First-principles data

Compound  Symmetry  System  Functional  Remark  Result  measured
TaNb2Ti2Mo  Cmmm, no. 65  -  DFT-r2SCAN  without LO-TO splitting  ω_max(Γ) 198 1/cm  -
Cs4PbO3  P21, no. 4  -  r²SCAN+rVV10  -  V/N 29 Å^3/atom  volume = 29.84 Å³/atom (diffraction)
GaxB1−xP (x = 0.923)  F-43m, no. 216  random solid solution  DFT-HSE06  -  computed Eg (with SOC) 2.13 eV; smallest direct gap among the calculated k-points 2.94 eV; computed band gap bowing parameter 1.04 eV  -
Y2ZnSi2  P4/mbm, no. 127  -  DFT-r2SCAN  metallic, and in good metals electrons carry most of the heat  Pugh's ductility index (B/G) 1.56; longitudinal elastic wave velocity (vl) 5.71 km s⁻¹; shear sound velocity 3.36 km s⁻¹; average sound velocity 3.72 km s⁻¹; Debye temperature 406 K; theoretical minimum κL 0.93 W/(m·K)  -
(210)-oriented YbAu surface  Pnma, no. 62  top layer Au, then Yb  DFT-r2SCAN  -  displacement of surface gold atoms away from the middle of the slab -0.12 Å  -
Sr2ScMg3Sn4  P-4m2  -  DFT-r2SCAN  -  unscreened Drude plasma energy 4.31 eV; smallest principal value of unscreened ħω_p 0.89 eV; lowest plasmon excitation energy 11.80 eV; solar absorptance at zero transmittance 49 %; light transmittance τv of a 10 nm layer 26 %; hyperbolic bandwidth 0.83 eV  -
Mn3Pd12Pt  P4/mmm  -  DFT-r2SCAN  -  manganese 3d occupation number per atom 5.4; mean energy of the filled manganese 3d states measured from the Fermi level -2.86 eV; palladium 4d occupation number per atom 9.3; mean energy of the filled palladium 4d states measured from the Fermi level -2.68 eV; platinum 5d occupation number per atom 9.0; mean energy of the filled platinum 5d states measured from the Fermi level -2.71 eV  -
MoTe2O7  P21/c, no. 14  -  DFT-r2SCAN  -  hull distance 0.0 meV/atom; E_coh 4.48 eV atom⁻¹; theoretical density 5.13 g/cm³; ΔHf (incl. SOC) -1.459 eV atom⁻¹  -
Ni15PtGe4  P4/mmm, no. 123  -  DFT-r2SCAN  -  absolute value of the spin moment μS at the Pt site (SOC included) 0.33 μ_B; net μ_spin (SOC) 4.15 μB per formula unit  -
(101)-oriented marcasite LiO2 surface  -  top layer O, then Li  DFT-r2SCAN  -  occupied surface-state energy relative to the VBM 0.31 eV; direction-averaged surface stress (tensile positive) 0.7 N/m  -
half-Heusler ScPdBi  -  -  DFT-r2SCAN  -  phonon band centre 138 1/cm; Debye temperature ΘD based on the mean phonon frequency ⟨ω⟩ 265 K; widest phononic band gap 27 1/cm; zero-point vibrational energy 25.7 meV/atom; constant-volume specific heat capacity at 298 K 0.199 J/(g K)  -
TiMn2Pt3  Cmmm, no. 65  -  r²SCAN+SOC  not the ground state; doubtful  computed VBM–CBM gap 0.0 eV  -
inverse spinel Zn2SnO4  P4122, no. 91  Sn 3d core-level photoemission, reference: white tin, in space group 141  DFT-r2SCAN  -  core-level binding energy referenced to the VBM 484.64 eV; core-level binding energy shift -0.26 eV; initial-state component of the XPS chemical shift -2.05 eV; screening correction to the initial-state core-level shift 1.79 eV  -
Rb3KCu2F9  P-3m1, no. 164  -  DFT-r2SCAN  -  conduction-band effective mass 43.00 m₀  -
BaCd2AgZn  I4mm, no. 107  -  DFT-r2SCAN  -  V/N 26 Å^3/atom  -
PdCuGa2  Fm-3m, no. 225  -  vdW-DF2  without LO-TO splitting  ω_max(Γ) 115 1/cm  -
C10H8N4S  P3221, no. 154  -  r²SCAN+rVV10  -  carbon 2p occupation number per atom 2.7; DOS-weighted average of E − E_VBM over occupied C 2p states -4.67 eV; hydrogen 1s occupation number per atom 0.7; DOS-weighted average of E − E_VBM over occupied H 1s states -6.37 eV; nitrogen 2p occupation number per atom 3.4; DOS-weighted average of E − E_VBM over occupied N 2p states -4.42 eV  -
VMoIr6  P-6m2, no. 187  -  DFT-r2SCAN  -  ε′(633 nm) 14; ε2 at 633 nm 43  -
Bi5O7Br  Cmce, no. 64  -  r²SCAN+rVV10  -  hull distance 1 meV/atom; E_coh 3.98 eV atom⁻¹; theoretical density 8.45 g/cm³; ΔHf (incl. SOC) -1.186 eV atom⁻¹  -
Mg4B6O13  I-43m, no. 217  -  DFT-r2SCAN  -  electronic contribution to the dielectric constant 2.71; ε_ion 4.03; refraction index 1.65; optical anisotropy Δn 0.000; sub-bandgap reflectance 0.060; clamped-ion polarisability 18.2 Å³ per formula unit  -
Sr2NiRh4Sn3  P-4m2  -  DFT-r2SCAN  -  average Bader charge of Sr 1.41 e; average Bader charge of Ni -0.06 e; average Bader charge of Rh -0.88 e; average Bader charge of Sn 0.25 e  -
BaPdSb2  Cmcm, no. 63  -  DFT-r2SCAN  -  superconducting Tc (mu* = 0.10) 0.24 K; superconducting Tc (mu* = 0.16) 0.00 K  -
C15H12Br2N2O3  Cc, no. 9  O-site Cl, lattice site 4a (0.22 0.09 0.71), host decomposition products as atomic reservoirs  r²SCAN+rVV10 with HSE06 band edges  -  formation energy with the Fermi level at midgap 1.64 eV  -
Zn2SnSe4  I-4, no. 82  Zn-site Sm, lattice site 2a (0 0 0), growth environment most favourable for its incorporation  r²SCAN+rVV10 with HSE06 band edges  -  defect formation energy at the valence band maximum (q = +1) 0.86 eV; defect formation energy at the valence band maximum (q = 0) 2.49 eV; defect formation energy at the valence band maximum (q = -1) 4.25 eV  -
Ag4IBrCl2  I-4, no. 82  -  r²SCAN + SOC  -  ΔSO 0.15 eV; spin-splitting energy ΔE (VB) 0.00 meV; coefficient α of the SOC-induced valence-band spin splitting 0.09 eV Å; CB spin splitting 0.00 meV  -
Li2Sr2Nb3O10  I4/mmm, no. 139  u: 4.1, double counting: following, bands: pbesol, kelvin: 600  PBEsol+DMFT at 600 K with U = 4.1 eV  -  magnetic-ion contribution to the states at the poorer edge of the DMFT gap (0 if there is no gap or a wide band sets it) 0.00 %  -
Ba4Ga5AlO12Te  I-4, no. 82  temperature: 300  Boltzmann equation in the hybrid HSE06  -  mean phonon thermal conductivity at 300 K from Boltzmann transport with the HSE06 hybrid functional 1.72 W/(m·K); lattice thermal conductivity along the least conductive direction at 300 K (BTE, HSE06) 1.71 W/(m·K); κL,max/κL,min at 300 K (HSE06, BTE) 1.01; mean relative phonon linewidth at 300 K (HSE06) 3.6 %; relative weight of the Wigner coherence term in κ_lat at 300 K (BTE with the HSE06 hybrid functional) 19.81 %  -
Rb2Cd3SnP4  Cm, no. 8  -  HSEsol  -  magnetic moment per atom 0.0 μB per atom  -
BaSb2O4  C2/m, no. 12  temperature: 300 K  r²SCAN+rVV10  -  phonon frequency at 50% of cumulative κ_lat (grain size 100 nm) 61 1/cm; phonon frequency at 90% of cumulative κ_lat (grain size 100 nm) 344 1/cm  -
W4MoC4  I4/m, no. 87  constrained to the Ta4MoC4 lattice  PET-MAD-S 1.6 (machine-learned potential)  -  lowest optical phonon frequency at Γ (imaginary shown as negative) -52.71 1/cm  -
ordered Sr0.5Ca0.5Zn5  Pmmm, no. 47  -  DFT-r2SCAN  -  interband imaginary permittivity ε″ at 3 eV 13; interband imaginary permittivity ε″ at 5 eV 4.7  -
LiTiPdIn  F-43m, no. 216  temperature: 600, bands: hse06, carriers: holes, doping: 19  perturbation theory (r²SCAN)  -  ε∞ (AMSET input) 23.8  -